| Compound | Symmetry | Method | Remark | Result | observed |
|---|---|---|---|---|---|
| Li6Nb2O7 | P-1 | MACE-MPA-0+D3(BJ) (machine-learned potential) | - | VRH shear modulus G 62.10 GPa; E_Hill 157.3 GPa; Voigt-Reuss-Hill Poisson ratio ν_VRH 0.267 | - |
| Cd2Hg2SSeTe2 | Cmm2 | PBEsol | - | VRH shear modulus G 13.54 GPa; E_Hill 37.10 GPa; maximum zone-centre vibrational frequency of the computational cell 247.0 cm^-1; mixing energy relative to Cd4SSeTe2 and Hg4SSeTe2 in the P-42m structure 3.744 meV atom⁻¹; Voigt-Reuss-Hill Poisson ratio ν_VRH 0.370; longitudinal sound velocity vl (polycrystalline) 3.111 km/s | - |
| BaBi | P-6m2 | PBEsol | - | VRH shear modulus G 13.52 GPa; E_Hill 34.98 GPa; elastic stiffness coefficient c11 44.96 GPa; elastic stiffness coefficient c12 27.64 GPa; elastic stiffness coefficient c13 13.88 GPa; elastic stiffness coefficient c33 53.89 GPa | - |
| SrCd2Bi2 | P-3m1 | PET-MAD-S 1.6 (machine-learned potential) | - | VRH shear modulus G 15.69 GPa; E_Hill 41.05 GPa; elastic stiffness coefficient c11 65.13 GPa; elastic stiffness coefficient c12 22.71 GPa; elastic stiffness coefficient c13 21.19 GPa; elastic stiffness coefficient c33 60.48 GPa | - |
| SrSc2HfO6 | R3 | PBEsol | - | VRH shear modulus G 69.40 GPa; E_Hill 180.8 GPa; elastic stiffness coefficient c11 281.9 GPa; elastic stiffness coefficient c12 133.6 GPa; elastic stiffness coefficient c13 90.92 GPa | - |
| Cd2Hg2ZnSe5 | I-4m2 | PBEsol | - | VRH shear modulus G 16.55 GPa; E_Hill 45.04 GPa; elastic stiffness coefficient c11 80.27 GPa; elastic stiffness coefficient c12 33.01 GPa; elastic stiffness coefficient c13 47.93 GPa | - |
| delafossite ScAgO2 | - | PBEsol | - | VRH shear modulus G 39.45 GPa; E_Hill 108.0 GPa; elastic stiffness coefficient c11 210.2 GPa; elastic stiffness coefficient c12 69.31 GPa; elastic stiffness coefficient c13 90.98 GPa | - |
| MgCo2O4 | Fd-3m | PBEsol | - | VRH shear modulus G 70.49 GPa; E_Hill 190.4 GPa; elastic stiffness coefficient c11 264.8 GPa; elastic stiffness coefficient c12 186.4 GPa; elastic stiffness coefficient c44 104.4 GPa; Voigt-Reuss-Hill Poisson ratio ν_VRH 0.351 | - |
| CaRuCuSi2 | C2 | MACE-MPA-0 (machine-learned potential) | - | VRH shear modulus G 50.92 GPa; E_Hill 130.0 GPa; maximum zone-centre vibrational frequency of the computational cell 345.9 cm^-1; energy difference ΔE with respect to the I-4m2 ordered configuration -23.98 meV atom⁻¹; Voigt-Reuss-Hill Poisson ratio ν_VRH 0.277; longitudinal sound velocity vl (polycrystalline) 5.670 km/s | - |
| CuHg2BSe4 | I-4 | MACE-MPA-0 (machine-learned potential) | - | VRH shear modulus G 18.29 GPa; E_Hill 49.54 GPa; elastic stiffness coefficient c11 76.52 GPa; elastic stiffness coefficient c12 50.08 GPa; elastic stiffness coefficient c13 48.81 GPa; elastic stiffness coefficient c33 63.77 GPa | - |
| Ta4Al2CN | P-31m | PET-OMat-S (machine-learned potential) | - | VRH shear modulus G 96.18 GPa; E_Hill 245.7 GPa; maximum zone-centre vibrational frequency of the computational cell 673.7 cm^-1; energy difference ΔE with respect to the P-3m1 ordered configuration -7.126 meV atom⁻¹; Voigt-Reuss-Hill Poisson ratio ν_VRH 0.277; longitudinal sound velocity vl (polycrystalline) 5.179 km/s | - |
| Cd3HgSb4As2P2 | Cm | MACE-MPA-0 (machine-learned potential) | - | VRH shear modulus G 6.32 GPa; E_Hill 17.17 GPa; maximum zone-centre vibrational frequency of the computational cell 226.6 cm^-1; mixing energy relative to Cd3HgSb4As4 and Cd3HgSb4P4 in the R3m structure -0.480 meV atom⁻¹; Voigt-Reuss-Hill Poisson ratio ν_VRH 0.360; longitudinal sound velocity vl (polycrystalline) 2.123 km/s | - |
| Ba6ZrO8 | Fm-3m | PBEsol | - | VRH shear modulus G 42.15 GPa; E_Hill 107.9 GPa; elastic stiffness coefficient c11 141.3 GPa; elastic stiffness coefficient c12 51.94 GPa; elastic stiffness coefficient c44 40.53 GPa | - |
| Cu2STe | P-4m2 | PET-OMat-S (machine-learned potential) | - | VRH shear modulus G 13.88 GPa; E_Hill 39.08 GPa; elastic stiffness coefficient c11 82.13 GPa; elastic stiffness coefficient c12 58.38 GPa; elastic stiffness coefficient c13 68.54 GPa; elastic stiffness coefficient c33 90.92 GPa | - |
| NbCo2Ag | Fm-3m | PET-OMat-S (machine-learned potential) | - | VRH shear modulus G 50.00 GPa; E_Hill 137.5 GPa; elastic stiffness coefficient c11 209.5 GPa; elastic stiffness coefficient c12 170.9 GPa; elastic stiffness coefficient c44 92.59 GPa; Voigt-Reuss-Hill Poisson ratio ν_VRH 0.375 | - |
| Mn3ZnSeTe3 | P3m1 | PET-OMat-S (machine-learned potential) | - | VRH shear modulus G 12.90 GPa; E_Hill 34.84 GPa; elastic stiffness coefficient c11 56.07 GPa; elastic stiffness coefficient c12 29.87 GPa; elastic stiffness coefficient c13 28.33 GPa; elastic stiffness coefficient c33 65.41 GPa | - |
| TiVSi2C4 | Pm | PET-MAD-S 1.6 (machine-learned potential) | - | VRH shear modulus G 99.99 GPa; E_Hill 257.4 GPa; maximum zone-centre vibrational frequency of the computational cell 796.7 cm^-1; mixing energy relative to TiSi3C4 and TiV3C4 in the Pmm2 structure 56.12 meV atom⁻¹; Voigt-Reuss-Hill Poisson ratio ν_VRH 0.287; longitudinal sound velocity vl (polycrystalline) 9.462 km/s | - |
| zinc-blende GaSb | F-43m | PBEsol | - | VRH shear modulus G 30.78 GPa; E_Hill 77.09 GPa; elastic stiffness coefficient c11 81.10 GPa; elastic stiffness coefficient c12 37.21 GPa; elastic stiffness coefficient c44 38.62 GPa; Voigt-Reuss-Hill Poisson ratio ν_VRH 0.252 | shear modulus = 34.2 GPa (isotropic average of measured elastic constants), Young's modulus = 76 GPa (cubic, 298 K), C11 = 88.4 GPa (cubic, single crystal), C12 = 40.33 GPa (single crystal, 293 K, ultrasonic), C44 = 43.3 GPa (cubic, 298 K), Poisson's ratio = 0.248 (isotropic average of measured elastic constants) |
| LaTaO4 | I4_1/amd | PBEsol | - | VRH shear modulus G 35.56 GPa; E_Hill 96.97 GPa; elastic stiffness coefficient c11 206.2 GPa; elastic stiffness coefficient c12 51.83 GPa; elastic stiffness coefficient c13 76.82 GPa | - |
| Zr2TiV3O2 | Imm2 | PET-OMat-S (machine-learned potential) | doubtful: the cell is unstable against strain in DFT | VRH shear modulus G 30.88 GPa; E_Hill 84.59 GPa; Voigt-Reuss-Hill Poisson ratio ν_VRH 0.369; longitudinal sound velocity vl (polycrystalline) 5.086 km/s; polycrystalline transverse sound velocity 2.314 km/s; θD from the mean sound velocity 315.3 K | - |
| Pd6PbSb | Cm | MACE-MPA-0 (machine-learned potential) | - | VRH shear modulus G 40.42 GPa; E_Hill 110.4 GPa; maximum zone-centre vibrational frequency of the computational cell 170.5 cm^-1; energy difference ΔE with respect to the P4/mmm ordered configuration -1.243 meV atom⁻¹; Voigt-Reuss-Hill Poisson ratio ν_VRH 0.366; longitudinal sound velocity vl (polycrystalline) 4.051 km/s | - |
| SrCaTa2N2O4 | Pm | r2SCAN | - | VRH shear modulus G 89.72 GPa; E_Hill 226.8 GPa; Voigt-Reuss-Hill Poisson ratio ν_VRH 0.264; longitudinal sound velocity vl (polycrystalline) 6.136 km/s; polycrystalline transverse sound velocity 3.477 km/s; θD from the mean sound velocity 489.4 K | - |
| Sb4TeSe5 | Cm | LDA | - | VRH shear modulus G 27.78 GPa; E_Hill 68.84 GPa; Voigt-Reuss-Hill Poisson ratio ν_VRH 0.239; longitudinal sound velocity vl (polycrystalline) 3.589 km/s; polycrystalline transverse sound velocity 2.102 km/s | - |
| LiAl2S3I | Cm | PBEsol | - | VRH shear modulus G 16.32 GPa; E_Hill 41.72 GPa; Voigt-Reuss-Hill Poisson ratio ν_VRH 0.278; longitudinal sound velocity vl (polycrystalline) 4.279 km/s; polycrystalline transverse sound velocity 2.373 km/s | - |
| Ca2FeRu3Si2P2 | Cm | PET-OMat-S (machine-learned potential) | - | VRH shear modulus G 76.03 GPa; E_Hill 186.1 GPa; maximum zone-centre vibrational frequency of the computational cell 412.5 cm^-1; energy difference ΔE with respect to the C2 ordered configuration -1.641 meV atom⁻¹; Voigt-Reuss-Hill Poisson ratio ν_VRH 0.224; longitudinal sound velocity vl (polycrystalline) 6.109 km/s | - |
| Sc3Ru2Au | P4/mmm | SevenNet-0 (machine-learned potential) | - | VRH shear modulus G 32.95 GPa; E_Hill 91.74 GPa; elastic stiffness coefficient c11 199.3 GPa; elastic stiffness coefficient c12 102.4 GPa; elastic stiffness coefficient c13 121.1 GPa; elastic stiffness coefficient c33 186.5 GPa | - |
| W2Al3 | P4/m | PET-MAD-S 1.6 (machine-learned potential) | - | VRH shear modulus G 42.49 GPa; E_Hill 117.1 GPa; elastic stiffness coefficient c11 264.4 GPa; elastic stiffness coefficient c12 127.4 GPa; elastic stiffness coefficient c13 101.1 GPa; elastic stiffness coefficient c33 259.1 GPa | - |
| MgSn2PbTe4 | P2/m | PET-MAD-S 1.6 (machine-learned potential) | - | VRH shear modulus G 22.78 GPa; E_Hill 57.65 GPa; Voigt-Reuss-Hill Poisson ratio ν_VRH 0.266; longitudinal sound velocity vl (polycrystalline) 3.340 km/s; polycrystalline transverse sound velocity 1.887 km/s; θD from the mean sound velocity 197.3 K | - |
| Be2CdPbSe4 | I-4 | PET-OMat-S (machine-learned potential) | - | VRH shear modulus G 6.94 GPa; E_Hill 19.86 GPa; elastic stiffness coefficient c11 81.67 GPa; elastic stiffness coefficient c12 42.37 GPa; elastic stiffness coefficient c13 42.50 GPa; elastic stiffness coefficient c33 45.79 GPa | - |
| RhAu5 | C2/m | PET-OMat-S (machine-learned potential) | - | VRH shear modulus G 21.18 GPa; E_Hill 60.60 GPa; Voigt-Reuss-Hill Poisson ratio ν_VRH 0.431; longitudinal sound velocity vl (polycrystalline) 3.160 km/s; polycrystalline transverse sound velocity 1.102 km/s; θD from the mean sound velocity 144.3 K | - |
| Ti3MoC3N | R3m | PET-MAD-S 1.6 (machine-learned potential) | - | VRH shear modulus G 160.6 GPa; E_Hill 399.9 GPa; elastic stiffness coefficient c11 463.6 GPa; elastic stiffness coefficient c12 152.5 GPa; elastic stiffness coefficient c13 170.0 GPa; elastic stiffness coefficient c33 437.8 GPa | - |
| Ti6SeO5 | P-62m | MACE-MPA-0 (machine-learned potential) | - | VRH shear modulus G 45.62 GPa; E_Hill 126.6 GPa; maximum zone-centre vibrational frequency of the computational cell 375.9 cm^-1; mixing energy relative to TiO and TiSe in the P-6m2 structure 166.8 meV atom⁻¹; Voigt-Reuss-Hill Poisson ratio ν_VRH 0.388; longitudinal sound velocity vl (polycrystalline) 6.607 km/s | - |